Calculated properties

Compound & Space group & System & experimental value & Method & Volume [Å³/atom] \\
\hline
Hg2MgSTe2 & Cm, no. 8 & at 1 GPa & - & PET-OMAD-S (machine-learned potential) & 29.9 \\
FeCo6 & R-3m & - & - & r²SCAN & 11.1 \\
Sn2Ag2Sr & I4/mmm, no. 139 & - & volume 25.58 Å³/atom (diffraction) & r²SCAN & 25.7 \\
AlGa2La4 & R-3m, no. 166 & - & - & GGA-PBEsol & 27.9 \\